Measured properties

When MnS (α, rock-salt (B1), Fm-3m, Z = 4, above the Neel temperature) is measured, the cell volume V is 142.5 Å³. Researchers measured Ta3Au (Pm-3n, Z = 2, diffraction) and found that its cell volume V is 142.2 Å³. Researchers measured RbI (rock-salt, Fm-3m, 8 atoms per cell) and found that its cell volume V is 395.6 Å³. When Zr2Al4C5 (R3m, hexagonal axes, 33 atoms per cell, diffraction) is measured, the cell volume V is 391.3 Å³.